{"compound": "n = 2 Ruddlesden–Popper Sr3Ti2O7", "system": "negative charge carriers (e⁻)", "method": "HSE06 with spin–orbit coupling", "Seebeck coefficient at 600 K (doping 1e+18 per cm³) [μV/K]": -597, "Seebeck coefficient at 600 K (doping 1e+19 per cm³) [μV/K]": -400, "Seebeck coefficient at 600 K (doping 1e+20 per cm³) [μV/K]": -208, "Seebeck coefficient at 600 K (doping 1e+21 per cm³) [μV/K]": -50}
{"compound": "stibiocolumbite (NbSbO4)", "system": "for T = 600 K", "method": "r2SCAN", "lattice thermal conductivity [W/(m K)]": 1.5, "isotopically pure lattice thermal conductivity [W/(m K)]": 1.5, "lattice thermal conductivity in 100 nm grains [W/(m K)]": 1.4, "lattice thermal diffusivity [mm²/s]": 0.52, "isochoric heat capacity [MJ/(m³ K)]": 2.82, "heat capacity weighted anharmonic linewidth percent of frequency": 7.9}
{"compound": "HP-clinoenstatite magnesium metasilicate", "system": "N_O, 8f site at (0.15, 0.44, 0.58)", "method": "r²SCAN with HSE06 band edges", "remark": "further charges may be stable", "unpaired electrons (charge 0)": 1, "unpaired electrons (charge -1)": 0.00}
{"compound": "SrAl2O4", "space_group": "P63", "method": "r2SCAN", "r2SCAN gap without the coupling [eV]": 4.80, "observed": "SrAl2O4 (P21): optical gap = 6.5 eV (onset of fundamental absorption in VUV spectra)"}